{"formula": "Ba2SiSe3S2", "sg": "Cm, #8", "xc": "MACE-MPA-0 (machine-learned potential)", "heat of formation [eV per atom]": -1.2}
{"formula": "Nb3Mn8Fe", "sg": "P3m1", "xc": "r²SCAN", "heat of formation [eV per atom]": 0.0}
{"formula": "K3GaS3", "sg": "C2/m, #12", "xc": "r2SCAN+rVV10", "heat of formation [eV per atom]": -1.3}
{"formula": "FeRhNi4", "sg": "Amm2", "xc": "LDA", "remark": "doubtful: it includes the strain energy of another functional's geometry", "heat of formation [eV per atom]": 0.0}
{"formula": "Sc2Rh5Ir", "sg": "Pbam, #55", "xc": "r²SCAN", "heat of formation [eV per atom]": -0.7}
{"formula": "Na2LiCoH6", "sg": "P-3m1, #164", "xc": "RPA@PBEsol", "remark": "doubtful: it includes the strain energy of another functional's geometry", "heat of formation [eV per atom]": -0.3}
{"formula": "NaBiSe2", "sg": "Fd-3m, #227", "xc": "r2SCAN+rVV10", "heat of formation [eV per atom]": -0.9}
{"formula": "Ca2MnInO5", "sg": "P21", "xc": "r2SCAN+U", "heat of formation [eV per atom]": -2.5}
{"formula": "Sr7NiGa16Te16Se16", "sg": "P2", "xc": "HSEsol", "heat of formation [eV per atom]": -0.9}
{"formula": "Bi7Te10I", "sg": "P3m1, #156", "xc": "rev-vdW-DF2", "heat of formation [eV per atom]": -0.2}
{"formula": "Ta19O20", "sg": "I4_1/amd, #141", "xc": "r²SCAN", "heat of formation [eV per atom]": -2.2}
{"formula": "Be2Zn2Te3Se", "sg": "Pm, #6", "xc": "PBEsol", "heat of formation [eV per atom]": -0.4}
{"formula": "TiRh2Li", "sg": "P4/mmm, #123", "xc": "LDA", "heat of formation [eV per atom]": -0.6}
{"formula": "Ge2PtS2Te", "sg": "P3m1", "xc": "PBEsol", "heat of formation [eV per atom]": -0.1}
{"formula": "Co4Al13", "sg": "Pnnm, #58", "xc": "HSE06", "heat of formation [eV per atom]": -0.3}
{"formula": "Li2CuO2", "sg": "Immm", "experiment": "formation enthalpy = -780.6 kJ/mol, or -1.618 eV/atom (powder, 298 K, HCl solution calorimetry at room temperature)", "xc": "r²SCAN", "heat of formation [eV per atom]": -1.6}
{"formula": "Sc4Mg3Au", "sg": "P4/mmm, #123", "xc": "r²SCAN", "heat of formation [eV per atom]": -0.3}
{"formula": "ordered Sn0.3Ge0.1Si0.6", "sg": "R3m, #160", "xc": "PET-OMat-S (machine-learned potential)", "heat of formation [eV per atom]": 0.1}
{"formula": "YAs3S6", "sg": "R-3", "xc": "r2SCAN+rVV10", "heat of formation [eV per atom]": -0.6}
{"formula": "CeGdAs", "sg": "I4/mmm", "xc": "r²SCAN", "heat of formation [eV per atom]": -1.2}
{"formula": "C13H14AgBF4N2S2", "sg": "P-1, #2", "xc": "r2SCAN+rVV10", "heat of formation [eV per atom]": -0.4}
{"formula": "V3CrGa2N2", "sg": "P3m1, #156", "xc": "r²SCAN", "heat of formation [eV per atom]": -0.8}
{"formula": "CaAu3B", "sg": "P4mm", "xc": "r2SCAN+rVV10", "heat of formation [eV per atom]": -0.3}
{"formula": "CdMg3Se2STe", "sg": "Cm, #8", "xc": "LDA", "remark": "doubtful: it includes the strain energy of another functional's geometry", "heat of formation [eV per atom]": -1.0}
{"formula": "ordered In1.5Ga2.5C3", "sg": "Pm, #6", "xc": "HSE06", "remark": "doubtful: it includes the strain energy of another functional's geometry", "heat of formation [eV per atom]": 0.7}
{"formula": "Mg5Bi", "sg": "R32, #155", "xc": "r2SCAN+D3(BJ)-ATM", "remark": "doubtful: it includes the strain energy of another functional's geometry", "heat of formation [eV per atom]": 0.0}
{"formula": "Ca2In3", "sg": "Fdd2, #43", "xc": "r²SCAN", "heat of formation [eV per atom]": -0.5}
{"formula": "samarium niobate", "sg": "C2/c, #15", "xc": "r2SCAN+rVV10", "heat of formation [eV per atom]": -3.5}
{"formula": "Al7PAs6", "sg": "R3m, #160", "xc": "MACE-MPA-0 (machine-learned potential)", "heat of formation [eV per atom]": -0.5}
{"formula": "La3Al15Ti5O37", "sg": "Cc, #9", "xc": "SCAN+rVV10", "remark": "doubtful: it includes the strain energy of another functional's geometry", "heat of formation [eV per atom]": -3.4}
{"formula": "TlHgAuS2", "sg": "P2/c, #13", "xc": "r2SCAN+rVV10", "heat of formation [eV per atom]": -0.2}
{"formula": "CaFe4B4", "sg": "P4_2/n, #86", "xc": "r²SCAN", "heat of formation [eV per atom]": -0.3}